First-principles data

| Compound | Symmetry | Case | experiment | Method | Remark | Result |
|---|---|---|---|---|---|---|
| WSb₂O₆ | P2₁/c | - | WSb2O6 (P-1): volume = 14.04 Å³/atom (295 K, diffraction) | r2SCAN+D4 | - | V/N 14 A^3/atom |
| CrSeCl | F4̄3m | - | - | HSE06 | - | calculated direct band gap 2.46 eV |
| Sr₃Fe₂SiO₈ | Pmc2₁ | - | - | r2SCAN+U | - | net spin moment 0.0 μB/atom |
| TiSeTe | P3̄m1 | - | - | PBE+D3(BJ) | - | formation energy -0.8 eV/atom |
| antiperovskite K₃IO | - | - | - | HSE06@PBE | - | calculated direct band gap 2.590 eV |
| SrLaCu₁₀ | P6/mmm | - | - | SevenNet-0 (machine-learned potential) | - | shear modulus (VRH average) 30.15 GPa; Young's modulus E in the Hill approximation 81.46 GPa; C11 118.2 GPa; C12 70.06 GPa; C13 72.30 GPa; C33 164.9 GPa |
| BiAlPAs | P3m1 | - | - | PBEsol | - | V/N 27 A^3/atom |
| NaHF₂ | R3̄m | - | - | PBEsol | - | bulk modulus 35 GPa |
| AlBN₂ | P3m1 | - | - | PBE | - | lowest zone-center optical phonon frequency (negative if imaginary) 304.3 cm-1; average high-frequency dielectric constant 4.912; mean long-wavelength refractive index 2.216; birefringence (ne − no) -0.007 |
| Ni3Se2S4 | P21/c | - | - | r2SCAN | - | formation energy -0.3 eV/atom |
| MgRhSb | F4̄3m | - | - | r2SCAN | - | width of the transparency window above the lowest plasmon 0.00 eV; width of the spectral range with hyperbolic behavior 0.00 eV; chroma 5; L* 74; a* (CIE 1976 L*a*b*) -1; b* -5 |
| MgB2O4 | P-1 | - | - | r2SCAN+rVV10 | - | ρ_calc 2.71 g/cm^3; cohesive energy per atom 6.41 eV/atom |
| cassiterite (SnO₂) | - | under 3 GPa pressure | SnO2 (P42/mnm) at ambient pressure: C13 = 155.5 GPa (single crystal), C33 = 449 GPa (single crystal, ultrasonic pulse superposition), C44 = 103 GPa (single crystal, ultrasonic pulse superposition), Poisson's ratio = 0.291 (polycrystal, 293 K) | PBEsol | - | C13 156.1 GPa; C33 420.6 GPa; C44 91.18 GPa; Voigt-Reuss-Hill Poisson ratio ν_VRH 0.315 |
| ordered GaSe₀.₇₅S₀.₂₅ | - | freestanding sheet | - | PBEsol | doubtful | directional harmonic mean hole mass ⟨1/mh*⟩⁻¹ 3.148 m_e |
| CsCoF₄ | P4/mbm | - | - | r2SCAN+U | - | calculated Eg 2.6 eV |
| Fe5Al8 | I4/mmm | - | - | r2SCAN | - | ρ_calc 4.56 g/cm^3; cohesive energy per atom 4.17 eV/atom; D(EF) 0.317 per eV per atom |